Calculations on K2CaZn2Se4 (space group C2/m, no. 12) with r2SCAN+rVV10 yield an effective electron mass in the b direction of 0.21 mₑ, an electron m* at 5° relative to the a axis of 0.28 mₑ and an electron effective mass at 5° from c* of 0.29 mₑ. With DFT-r2SCAN, we obtain for roquesite (CuInS2) an E_f of -0.64 eV/atom. Measurements on CuInS2 (I-42d) find a formation enthalpy of -222 kJ/mol (from 902 to 1,110 K, by Knudsen-cell mass spectrometry). With DFT-HSE06, we obtain for the (Si_Hf–La_Hf) defect complex in ordered Hf0.5Zr0.5O2 (space group Pc, no. 7) (ordered alloy) (remark: some electrons of La_Hf–Si_Hf(-3) may be the host's own) a total magnetization for charge state q = -3 of 0 μB. With r2SCAN+U, we obtain for Mg2NiWO6 (space group R3, no. 146) a C15 of -4.4 GPa. Calculations on a random alloy of Sr1.25Ba0.75SiO4 (space group Pnma, no. 62) with DFT-HSE06 yield a theoretical E_gap of 6.30 eV. Calculations on Rb2ZrCl2F4 (space group C2/m) with DFT-r2SCAN yield a theoretical direct band gap of 5.64 eV. With DFT-r2SCAN, we obtain for Yb2RuH6 (space group Fm-3m, no. 225) a DOS at EF of 0.32 per eV per atom. With DFT-r2SCAN, we obtain for Zr2ZnAs (space group P21/m, no. 11) a size of the As NMR quadrupolar coupling CQ of 31.4 MHz and a highest nuclear quadrupole resonance frequency of arsenic of 17.5 MHz. Calculations on Th2TaVN6 (space group P21/c, no. 14) with DFT-HSE06 yield a theoretical direct band gap of 0.51 eV. Calculations on KLaS2 (space group R-3m) with r2SCAN+rVV10 yield a specific heat capacity at constant volume cV (T = 298 K) of 0.390 J/g·K. Calculations on the F_Te defect in cinnabar-type HgTe with DD-RSH-CAM yield a trap level Et − Ev (+1/-1) of 0.53 eV and a trap depth Ec − Et (+1/-1) of 0.41 eV. Calculations on Ga6Al (space group P4/nbm) with DFT-r2SCAN yield a closest Ga–Ga contact distance of 2.43 Å and a minimum Ga–Al interatomic distance of 2.75 Å. Calculations on NbCoGe (space group Pnma, no. 62) with DFT-r2SCAN yield an average phonon frequency of the Nb atoms of 179 cm^-1, an average phonon frequency of the Co atoms of 217 cm^-1 and an average phonon frequency of the Ge atoms of 225 cm^-1. With DFT-r2SCAN, we obtain for ErRu2Ge2 (space group I4/mmm, no. 139) a per cent change in a-axis length for a unit-cell volume change of 1 per cent of 0.32 and a Δc/c0 in percent at a ΔV/V0 of 1% of 0.37. Calculations on Mn2Pd8Sn (space group C2/m, no. 12) with DFT-r2SCAN yield a Mn-site μ_spin magnitude (incl. SOC) of 4.15 μB. With PET-OMat-S (machine-learned potential), we obtain for RhNi7 (space group Fm-3m, no. 225) a lowest Γ-point phonon frequency excluding acoustic modes (imaginary reported as negative) of 120.2 cm^-1. Calculations on glassy tantalum tellurium oxide (Ta0.45Te0.55O2.225) with r2SCAN+rVV10 (remark: a learned potential made the glass) yield a harmonic phonon specific heat at 100 K of 0.152 J/g·K, a harmonic phonon specific heat at 150 K of 0.215 J/g·K, a harmonic phonon specific heat at 200 K of 0.263 J/g·K, a harmonic phonon specific heat at 250 K of 0.299 J/g·K, a harmonic phonon specific heat at room temperature of 0.326 J/g·K and a harmonic phonon specific heat at 400 K of 0.362 J/g·K. Calculations on Ba2SmMoO6 (space group P-1, no. 2) with r2SCAN+U yield a phonon free energy Fph(50 K) of 50 meV per atom, a phonon free energy Fph(100 K) of 47 meV per atom, a phonon free energy Fph(200 K) of 32 meV per atom, a phonon free energy Fph(298 K) of 8 meV per atom, a phonon free energy Fph(600 K) of -103 meV per atom and a phonon free energy Fph(1000 K) of -308 meV per atom. Calculations on KNa2P3O9 (space group P-1, no. 2) with DFT-r2SCAN yield an EFG Vzz (K) of 3.04 ×10²¹ V/m², a quadrupole asymmetry parameter for potassium of 0.46, a size of the K NMR quadrupolar coupling CQ of 4.43 MHz and a highest nuclear quadrupole resonance frequency of potassium of 2.29 MHz. Calculations on the As_P defect in RhSbP (space group P21/c, no. 14) (growth conditions giving the lowest defect formation energy) with r2SCAN with HSE06 band edges yield a defect formation energy at mid-gap of 0.11 eV. Calculations on AuAgCl6 (space group R-3, no. 148) (ε_biax = -1.5% in the (0001) plane) with DFT-HSE06 yield an average volume per atom of 24.9 A^3/atom. With PET-OMat-S+D3(BJ) (machine-learned potential), we obtain for C17H22O5S (space group P1, no. 1) an average volume per atom of 9.1 A^3/atom. In the lab, it shows a volume of 9.11 Å³/atom (100 K, diffraction). Calculations on the (10-11) face of SrZrN2 (space group R-3m, no. 166) (top layer half a plane of Sr, then N) with DFT-r2SCAN yield a surface energy σ of 1.26 J/m^2. With DFT-r2SCAN, we obtain for Ra2MgRuO6 (space group Fm-3m, no. 225) a radium 6d density of states at the Fermi energy per eV per radium atom of 0.083, a ruthenium 4d density of states at the Fermi energy per eV per ruthenium atom of 1.77 and an oxygen 2p density of states at the Fermi energy per eV per oxygen atom of 0.45. Calculations on RbMnF4 (space group P21/c, no. 14) with PBEsol+DMFT at 600 K, paramagnetic yield a maximum instantaneous local moment along a single axis (DMFT) of 3.98 μB, a maximum persistent local moment μ_loc (one Cartesian component, paramagnetic DMFT) of 3.93 μB and a theoretical energy gap of the paramagnetic state from dynamical mean-field theory of 2.85 eV. Calculations on Ti2CrPt (space group P4/mmm) with DFT-r2SCAN yield a (ρλ)_max (worst transport axis) of 23.4 ×10⁻¹⁶ Ω m² and a spin polarization of the current of -17 %. Calculations on ThB4 (space group P4/mbm) with DFT-r2SCAN yield a closest B–B contact distance of 1.66 Å and a minimum Th–B interatomic distance of 2.78 Å. With r2SCAN+U+rVV10, we obtain for Rb3Mn2I2Br5 (space group I4/mmm) an average electron effective mass of 0.45 mₑ. Calculations on Sr2CuF6 (space group Pba2, no. 32) with DFT-HSE06 yield a theoretical E_gap of 4.55 eV. With r2SCAN-L, we obtain for Hf2AlN3 (space group Immm, no. 71) an electronic density of states near the Fermi level (within about 0.2 eV) of 0.230 states/eV per atom. With r2SCAN0, we obtain for Lu2ScAlO6 (space group P21/c) an E_f of -3.77 eV/atom. Calculations on K2Pu2ZrSe6 (space group C2/m, no. 12) with r2SCAN+rVV10 yield a magnetic moment at the Pu site of 4.80 μB and a magnetic moment at the Zr site of 0.05 μB.